Calculated properties

Cs3S6Th2Y (C2/m); r2SCAN+rVV10; energy above hull: 42 meV/atom; cohesive energy: 5.16 eV/atom; states at Fermi level: 0.51 per eV per atom; unenhanced Sommerfeld coefficient: 14.4 mJ/(mol K²); density: 5.36 g/cm³; formation energy with spin-orbit coupling: -2.008 eV/atom
Al3CuNb2 (P63/mmc); r²SCAN; energy above hull: 0.0 meV/atom; cohesive energy: 5.07 eV/atom; states at Fermi level: 0.22 per eV per atom; unenhanced Sommerfeld coefficient: 3.18 mJ/(mol K²); density: 6.06 g/cm³
AsCaSb (Cmcm); r2SCAN+rVV10; energy above hull: 60 meV/atom; cohesive energy: 3.49 eV/atom; states at Fermi level: 0.32 per eV per atom; unenhanced Sommerfeld coefficient: 2.25 mJ/(mol K²); density: 5.14 g/cm³; formation energy with spin-orbit coupling: -0.803 eV/atom
olivine-type Mn2SiS4 (Pnma); r²SCAN; isochoric heat capacity (50 K): 35.7 J/(mol K); isochoric heat capacity (100 K): 86.8 J/(mol K); isochoric heat capacity (200 K): 135.1 J/(mol K); isochoric heat capacity (298 K): 153.3 J/(mol K); isochoric heat capacity (600 K): 168.7 J/(mol K); isochoric heat capacity (1000 K): 172.2 J/(mol K)
monazite-type O4PY; r²SCAN; vibrational entropy (50 K): 4.8 J/(mol K); vibrational entropy (100 K): 22.2 J/(mol K); vibrational entropy (200 K): 62.4 J/(mol K); vibrational entropy (298 K): 97.8 J/(mol K); vibrational entropy (600 K): 178.2 J/(mol K); vibrational entropy (1000 K): 247.8 J/(mol K); vs measured: O4PY (I41/amd): standard entropy 93.84 J/(mol K) (298.15 K, experimental value quoted from Gavrichev et al. 2010)
ε-CoSi; PBEsol+DMFT; electronic heat capacity coefficient γ: 0.974 mJ/(mol K²); vs measured: Sommerfeld coefficient 1.3 mJ/(mol K²)
C5Si2TiV2 (P3m1), under biaxial strain of -0.5% in the (0001) plane; PBEsol+DMFT; electronic heat capacity coefficient γ: 12.82 mJ/(mol K²)
Ta2Nb3Ru3 (R3m); r²SCAN; energy above hull: 7 meV/atom; cohesive energy: 7.10 eV/atom; states at Fermi level: 0.36 per eV per atom; unenhanced Sommerfeld coefficient: 6.80 mJ/(mol K²); density: 12.13 g/cm³; formation energy with spin-orbit coupling: -0.338 eV/atom
Co8InSc3 (P3m1); r²SCAN; energy above hull: 3 meV/atom; cohesive energy: 4.59 eV/atom; states at Fermi level: 0.91 per eV per atom; unenhanced Sommerfeld coefficient: 25.7 mJ/(mol K²); density: 7.24 g/cm³
Au3CaCu (I4mm); r²SCAN; energy above hull: 91 meV/atom; cohesive energy: 3.65 eV/atom; states at Fermi level: 0.40 per eV per atom; unenhanced Sommerfeld coefficient: 4.75 mJ/(mol K²); density: 11.6 g/cm³; formation energy with spin-orbit coupling: -0.409 eV/atom
ordered Cd0.75Zn0.25Te (P-4m2); PET-OMAD-S (machine-learned potential); lowest optical phonon at the zone centre (negative if imaginary): 34.25 cm⁻¹; mean linear thermal expansion coefficient at 300 K: 5.749 10⁻⁶/K; mean Grüneisen parameter at 300 K: 0.585; heat capacity at constant pressure at 300 K: 48.70 J/(mol K); entropy at 298.15 K: 91.56 J/(mol K)
ordered GaSb0.5P0.5 (I-42d); r²SCAN; isochoric heat capacity (50 K): 13.6 J/(mol K); isochoric heat capacity (100 K): 28.2 J/(mol K); isochoric heat capacity (200 K): 41.4 J/(mol K); isochoric heat capacity (298 K): 45.6 J/(mol K); isochoric heat capacity (600 K): 48.8 J/(mol K); isochoric heat capacity (1000 K): 49.4 J/(mol K)
Mo3Sb (Pm-3n); PBEsol+DMFT; electronic heat capacity coefficient γ: 6.252 mJ/(mol K²)
Al2CuSiTe6 (C2); PET-MAD, harmonic, on a structure that the potential relaxed and DFT didn't; ratio of the lowest phonon gap's upper edge to its lower (1 if there is no gap) by a learned potential: 1.48; zero-point energy by a learned potential: 29.6 meV per atom; vibrational entropy at 298 K by a learned potential: 386 J/(mol K)
Ga6MnNi5 (Immm); PBEsol+DMFT (remark: not the ground state); electronic heat capacity coefficient γ: 42.49 mJ/(mol K²)
B2 CoAl (Pm-3m); r²SCAN; isochoric heat capacity (50 K): 3.0 J/(mol K); isochoric heat capacity (100 K): 16.4 J/(mol K); isochoric heat capacity (200 K): 35.4 J/(mol K); isochoric heat capacity (298 K): 42.4 J/(mol K); isochoric heat capacity (600 K): 47.8 J/(mol K); isochoric heat capacity (1000 K): 49.2 J/(mol K)
CoIn2 (Fddd); PBEsol+DMFT; electronic heat capacity coefficient γ: 8.787 mJ/(mol K²)
Hf5Sn3 (P63/mcm); r2SCAN, harmonic, at constant volume; harmonic heat capacity at 298 K by r2SCAN: 192.8 J/(mol K)
GaLaPt2 (P63/mmc); r²SCAN; energy above hull: 47 meV/atom; cohesive energy: 5.61 eV/atom; states at Fermi level: 0.43 per eV per atom; unenhanced Sommerfeld coefficient: 4.04 mJ/(mol K²); density: 11.97 g/cm³; formation energy with spin-orbit coupling: -1.041 eV/atom
HfNiP (Pnma), (010) surface plane, 3.7 Å thick film; PBEsol+DMFT; electronic heat capacity coefficient γ: 3.384 mJ/(mol K²)
amorphous Hf74La26 oxynitride with 27% N; r2SCAN+rVV10 (remark: a learned potential made the glass); vibrational entropy at 300 K: 2.69 k_B per atom; zero-point energy: 62.7 meV/atom
Nb3Rh (Fm-3m); PBEsol+DMFT; electronic heat capacity coefficient γ: 7.492 mJ/(mol K²)
AuCoCuSe3 (P3m1); PET-MAD, harmonic, on a structure that the potential relaxed and DFT didn't; ratio of the lowest phonon gap's upper edge to its lower (1 if there is no gap) by a learned potential: 1.03; zero-point energy by a learned potential: 31.4 meV per atom; vibrational entropy at 298 K by a learned potential: 214.8 J/(mol K)
Ba5Nb4O15 (P-3m1); r2SCAN, harmonic, at constant volume; harmonic heat capacity at 298 K by r2SCAN: 485 J/(mol K)
Pd3In7 IMC; r²SCAN; volume change on forming from the elements: -6.39 %; heat of formation: -447.7 kJ/mol; energy above competing phases: -41.6 kJ/mol
FeIrNbNi (Pmmm); PBEsol+DMFT; electronic heat capacity coefficient γ: 19.864 mJ/(mol K²)
Ir3P4RhY2 (P-4m2); r²SCAN; energy above hull: 44 meV/atom; cohesive energy: 5.99 eV/atom; states at Fermi level: 0.42 per eV per atom; unenhanced Sommerfeld coefficient: 10.0 mJ/(mol K²); density: 10.15 g/cm³; formation energy with spin-orbit coupling: -1.128 eV/atom
Y2Co2GeSiC (Cm); r²SCAN; energy above hull: 25 meV/atom; cohesive energy: 5.49 eV/atom; states at Fermi level: 0.49 per eV per atom; unenhanced Sommerfeld coefficient: 8.12 mJ/(mol K²); density: 6.19 g/cm³
non-crystalline Mo0.7Ge0.3; r²SCAN (remark: a learned potential made the glass; some cells are partly ordered); states at Fermi level: 0.63 per eV per atom; bare Sommerfeld coefficient: 1.8 ×10⁻⁴ k_B/K per atom
LiZrCoSi (P4/nmm); PBEsol+DMFT; electronic heat capacity coefficient γ: 10.144 mJ/(mol K²)
AgCa2Zn (P4/mmm); r²SCAN; energy above hull: 41 meV/atom; cohesive energy: 2.37 eV/atom; states at Fermi level: 0.71 per eV per atom; unenhanced Sommerfeld coefficient: 6.68 mJ/(mol K²); density: 4.26 g/cm³
Mo3Rh (Pm-3n), -0.75% biaxial strain in the (110) plane; PBEsol+DMFT; electronic heat capacity coefficient γ: 12.816 mJ/(mol K²)